Task: estimate the rev-vdW-DF2+SOC result for FeMn2S4 (C2/m).
Answer: calculated band gap 0.0 eV

Task: estimate the HSE06 result for Rb2LiCrI6 (P-3m1, No. 164) (biaxial ε∥ = -0.75%, (0001) plane).
Answer: calculated band gap 1.9 eV

Q: What does r2SCAN give for CuO$_{32}$W$_{8}$Y$_{5}$ (C2)?
A: The calculated band gap is 0.9 eV.

Q: What does HSE06 give for ClF·HF (P2$_{1}$)?
A: The calculated band gap is 4.1 eV.

Task: estimate the HSE06 result for Cs2Se4S (P-1).
Answer: calculated band gap 1.5 eV

Q: What does r²SCAN+rVV10 give for AuCuGa$_{2}$Se$_{2}$Te$_{2}$ (C2)?
A: The calculated band gap is 0.2 eV.

Task: estimate the r2SCAN result for Hf$_{6}$P$_{2}$S (C2/m).
Answer: calculated band gap 0.0 eV

Task: estimate the HSE06 result for Mg4Ta6O19 (I23).
Answer: calculated band gap 4.5 eV

Q: What does HSE06 give for La6BiSb2As3 (C2/m)?
A: The calculated band gap is 0.0 eV.

Task: estimate the HSE06 result for AgAuK$_{2}$Se$_{2}$ (P$\bar{6}$m2).
Answer: calculated band gap 0.0 eV

Task: estimate the r2SCAN result for H$_{2}$La$_{2}$STe (P$\bar{3}$m1).
Answer: calculated band gap 2.1 eV

Task: estimate the HSE06 result for wurtzite beryllium monosulfide.
Answer: calculated band gap 4.6 eV
Measurements on BeS (F-43m) find a band gap of 5.5 eV.

Q: What does BEEF-vdW give for EuNiGe3 (I4mm)?
A: The calculated band gap is 0.0 eV.
Measurements on it find a band gap of 0 eV (metallic, no gap).

Task: estimate the r2SCAN result for CaZn$_{11}$ (I4$_{1}$/amd).
Answer: calculated band gap 0.0 eV

Task: estimate the r2SCAN result for Ge$_{2}$Nb$_{2}$Ta (P4/mbm).
Answer: calculated band gap 0.0 eV

Task: estimate the HSE06 result for a (10$\bar{1}$0) surface slab of Ag$_{6}$LaSr$_{2}$ (~14 Å slab cut parallel to {11-20} of the hexagonal parent structure, with Au occupying the outermost Ag sites).
Answer: calculated band gap 0.0 eV

Q: What does r²SCAN+rVV10 give for BaLa2Te3 (P-3m1)?
A: The calculated band gap is 0.0 eV.

Task: estimate the r2SCAN result for LaO$_{2}$TeY (I4mm).
Answer: calculated band gap 2.0 eV

Task: estimate the HSE06+D3(BJ) result for Pt$_{3}$Se$_{7}$TeZr (P3m1) ([11$\bar{2}$0] axis strained uniaxially by -1.5%).
Answer: calculated band gap 0.0 eV

Task: estimate the HSE06 result for CaGeHfO$_{5}$ (C2/c).
Answer: calculated band gap 5.6 eV

Task: estimate the rVV10 result for C$_{3}$H$_{3}$N$_{7}$O$_{3}$ (P$\bar{1}$) (+1.6% biaxial (100) strain at constant perpendicular cell length).
Answer: calculated band gap 2.8 eV

Q: What does HSE06 give for BiNiO$_{6}$Po (P$\bar{3}$1c)?
A: The calculated band gap is 0.2 eV.

Q: What does HSE06 give for Ba3ZrF10 (Cmcm)?
A: The calculated band gap is 8.3 eV.

Q: What does r2SCAN give for AsCNbZr (P$\bar{3}$m1) (+2.4% biaxial (10$\bar{1}$0) strain at constant perpendicular cell length)?
A: The calculated band gap is 0.0 eV.

Task: estimate the r2SCAN result for AgLa$_{2}$P$_{3}$Pt$_{4}$ (P$\bar{4}$m2).
Answer: calculated band gap 0.0 eV

Q: What does HSE06 give for N$_{6}$Na$_{3}$Pa$_{2}$Ta (C2/m)?
A: The calculated band gap is 2.6 eV.

Q: What does HSE06 give for AlGaTe$_{3}$ (Cc)?
A: The calculated band gap is 1.2 eV.

Q: What does r²SCAN+U give for FeO$_{6}$SbSr$_{2}$ (P2$_{1}$/c)?
A: The calculated band gap is 2.5 eV.

Q: What does HSEsol give for Pb$_{3}$S$_{2}$Se$_{4}$Zn$_{3}$ (Cm) (with the lattice vectors of Cd$_{3}$Zn$_{3}$S$_{2}$Se$_{4}$)?
A: The calculated band gap is 1.7 eV.

Q: What does r²SCAN0 give for CdI2-type SiS2 (P-3m1) (+0.5% uniaxial strain along [11-20])?
A: The calculated band gap is 3.2 eV.

Q: What does HSE06+D3 give for CaH$_{6}$Sr$_{2}$ (P$\bar{3}$m1)?
A: The calculated band gap is 1.4 eV.

Task: estimate the HSE06 result for Ba$_{2}$O$_{7}$Ta$_{2}$ (Cmcm).
Answer: calculated band gap 4.4 eV